trigonal CdIrO₆Te (P3̄1c, no. 163) | DFT (r2SCAN) | convex hull distance ΔE_hull 37 meV atom⁻¹ | atomisation energy per atom 4.13 eV/atom | ρ 7.75 g/cm³ | energy of formation including the spin-orbit interaction -1.076 eV/atom
MnCoIr2 (I-4m2) | r²SCAN + spin-orbit coupling | orbital moment μL of Mn for b-axis magnetisation 0.055 μ_B | orbital moment μL of Co for b-axis magnetisation 0.050 μ_B | orbital moment μL of Mn for spins parallel to the c axis 0.068 μ_B | orbital moment μL of Co for spins parallel to the c axis 0.053 μ_B
monoclinic Cu₂MnSSnTe₃ (Cm, no. 8) | r²SCAN+rVV10 (remark: without LO-TO splitting) | top zone-centre optical mode 297 cm-1
rhombohedral RbTbSe₂(0001) contacted by hexagonal CuS(0001) | r²SCAN+rVV10 with HSE06 band edges (remark: this method failed a lab check: a barrier's change between two metals on one substrate; 4f levels left out) | ΦBn 2.50 eV | ΦBp 0.04 eV
triclinic CrF₈Pb₂Sr (P1̄, no. 2) | r²SCAN+U shifted to the HSE06 gap | direct optical absorption onset E_onset at 1 μm⁻¹ 4.28 eV | computed absorption onset relative to the band gap 0.49 eV | direct optical absorption onset E_onset at 10 μm⁻¹ 6.53 eV | coefficient of direct absorption for 589 nm light 0.00 per μm | photovoltaic efficiency limit of a 0.5 μm film from direct optical transitions 0.0 %
monoclinic O₈V₃Zn₂ (C2/m, no. 12) | r²SCAN+U | K0 159 GPa
NaCl-type TeTm, explicit 4f valence electrons | BLYP | μ_spin(Tm) 1.10 μ_B
triclinic AlBiGa (P1̄, no. 2) | DFT (r2SCAN) | ⟨V_Bader⟩(Ga) 23.3 Å³ | ⟨V_Bader⟩(Al) 15.1 Å³ | ⟨V_Bader⟩(Bi) 33.2 Å³
orthorhombic Li₃O₄Ta(230) slab (Pmn2₁, no. 31), terminated by LiO (out of Li3O4Ta), with Li2TaO3 (out of Li3O4Ta) and Li3O4Ta beneath | DFT (r2SCAN) | computed surface band gap 5.72 eV
monoclinic AlGaS₂Se(010) slab (Cm, no. 8), 5.6 Å thick film | DFT (r2SCAN) (remark: doubtful: the cells may differ in a second way, such as a distortion that only some of them made, so their differences needn't come from the stated change) | surface electron affinity χ 3.9 eV
tetragonal CrMo₂W (P4/mmm, no. 123) | DFT (r2SCAN) | computed energy gap including spin-orbit interaction 0.00 eV
orthorhombic BrNZn₂ (Pnma, no. 62) | hybrid DFT (HSE06) | computed energy band gap 3.4 eV [measured: BrNZn2 (Pna21): band gap 3.28 eV]
rhombohedral Ce₃NaRb₃Se₈ (R3̄m, no. 166) | r²SCAN+rVV10 | convex hull distance ΔE_hull 73 meV atom⁻¹ | atomisation energy per atom 4.24 eV/atom | ρ 4.49 g/cm³
triclinic La₂NiO₈Pu (P1̄, no. 2) | hybrid DFT (HSE06) | computed energy band gap 2.2 eV
P63/mmc Ta2AlC(0001) on R-3c Ga2O3(01-12) | r²SCAN+rVV10 (remark: this method failed a lab check: work of separation) | separation work 3.23 J m-2
rhombohedral Cu₂S (R3̄m, no. 166) | DFT (r2SCAN) | Cu 3d orbital occupancy per atom 9.7 | occupied Cu 3d band center relative to the valence band maximum -2.11 eV | S 3p orbital occupancy per atom 4.8 | occupied S 3p band center relative to the valence band maximum -3.89 eV